## calcium ferrite-type magnesium aluminate
r2SCAN meta-GGA results
average volume per atom: 8.6 Å³ per atom
observed: MgAl2O4 (Fd-3m): volume = 9.42 Å³/atom (diffraction)

## monoclinic ordered Cd₀.₅Zn₀.₅Sn₀.₅Ge₀.₅O₂ (space group Pm)
r2SCAN+D3(BJ) results
average volume per atom: 14.1 Å³ per atom

## monoclinic CsYInSe₃ (space group P2₁/m)
r2SCAN+rVV10 results
average volume per atom: 33.3 Å³ per atom

## Sc2Se3 (space group Pnma)
r2SCAN+rVV10 results
average volume per atom: 22.5 Å³ per atom

## Zr5AlSn2 (space group I4/mcm)
r2SCAN meta-GGA results
average volume per atom: 21.8 Å³ per atom

## Ti0.5Mg0.5B2 (space group P6/mmm), random alloy
r2SCAN meta-GGA results
average volume per atom: 9.0 Å³ per atom

## C6H4CaN2O5 (space group P21/c)
r2SCAN+rVV10 results
average volume per atom: 10.6 Å³ per atom
observed: volume = 11.04 Å³/atom (298 K, diffraction)

## cubic Ti₂MnRh (space group Fm3̄m)
r2SCAN meta-GGA results
average volume per atom: 13.8 Å³ per atom

## C3H5N9O4 (space group P21/m)
r2SCAN+rVV10 results
average volume per atom: 9.2 Å³ per atom
observed: volume = 9.85 Å³/atom (296 K, diffraction)

## tetragonal RuPt₂RhAl₂ (space group P4̄m2)
PET-MAD-S 1.6 (machine-learned potential) results
average volume per atom: 17.0 Å³ per atom

## trigonal Hf₆C₂N₃ (space group P3̄1m)
r2SCAN meta-GGA results
average volume per atom: 13.0 Å³ per atom

## orthorhombic Y₂Ni₄Sn₃ (space group Cmce)
r2SCAN meta-GGA results
average volume per atom: 18.0 Å³ per atom

## tetragonal rubidium tetrafluoroaurate (space group P4/mmm), at 2.5 GPa
DFT (PBEsol) results
average volume per atom: 18.3 Å³ per atom
observed: RbAuF4 (I4/mcm) at ambient pressure: volume = 18.86 Å³/atom (diffraction)

## monoclinic ordered Hf₀.₅Ti₀.₅S₂ (space group C2/m)
r2SCAN+rVV10 results
average volume per atom: 20.9 Å³ per atom

## α-cesium perrhenate
r2SCAN meta-GGA results
average volume per atom: 21.5 Å³ per atom

## cubic zirconium dodecaboride (space group Fm3̄m)
PBEsol+SOC results
average volume per atom: 7.7 Å³ per atom
observed: volume = 7.82 Å³/atom (293 K, diffraction)

## tetragonal Pt₂Au (space group I4/mmm)
DFT (PBEsol) results
average volume per atom: 15.7 Å³ per atom

## monoclinic Ba₂LaZrO₆ (space group C2/m)
r2SCAN meta-GGA results
average volume per atom: 16.8 Å³ per atom

## triclinic Co₃(P₂O₇)₂ (space group P1̄)
r2SCAN+U results
average volume per atom: 12.6 Å³ per atom

## tetragonal calcium tetrafluoroborate (space group P4/nnc)
r2SCAN meta-GGA results
average volume per atom: 13.6 Å³ per atom
observed: Ca(BF4)2 (Pbca): volume = 12.56 Å³/atom (diffraction)

## orthorhombic chlorine trifluoride (space group Cmc2₁)
rVV10 results
average volume per atom: 14.7 Å³ per atom
observed: ClF3 (P21/c): volume = 16.09 Å³/atom (diffraction)

## monoclinic BaPdIO₆ (space group C2)
r2SCAN meta-GGA results
average volume per atom: 15.7 Å³ per atom

## monoclinic AgCd₃PS₆ (space group Cc)
r2SCAN meta-GGA results
average volume per atom: 23.3 Å³ per atom

## hexagonal In₂PbC (space group P6₃/mmc)
DFT-LDA results
average volume per atom: 19.9 Å³ per atom

## orthorhombic Fr₂LiAs (space group Cmcm)
r2SCAN+rVV10 results
average volume per atom: 38.3 Å³ per atom

## Mg5Ga6O14 (space group P-1)
r2SCAN meta-GGA results
average volume per atom: 9.9 Å³ per atom

## orthorhombic nickel monophosphide (space group Pbca)
r2SCAN meta-GGA results
average volume per atom: 12.5 Å³ per atom
observed: volume = 12.72 Å³/atom (diffraction)

## SrPbTe2 (space group R-3m)
DFT (PBEsol) results
average volume per atom: 34.9 Å³ per atom

## monoclinic manganese(II) tetrafluoroborate (space group C2/m)
r2SCAN+U+rVV10 results
average volume per atom: 11.1 Å³ per atom
observed: Mn(BF4)2 (Pnma): volume = 11.58 Å³/atom (diffraction)

## tetragonal ZrVN₂ (space group P4/mmm)
SCAN results
average volume per atom: 11.0 Å³ per atom

## monoclinic iron chromium sulfide (space group C2/m), -1.6% biaxial strain in the (001) plane
DFT (PBEsol) results
average volume per atom: 12.6 Å³ per atom
observed: unstrained FeCr2S4 (Fd-3m): volume = 17.83 Å³/atom (diffraction)

## FeAsO4 (space group I41/a), at 6 GPa
r2SCAN meta-GGA results
average volume per atom: 9.5 Å³ per atom
observed: FeAsO4 (P21/c) at ambient pressure: volume = 12.36 Å³/atom (diffraction)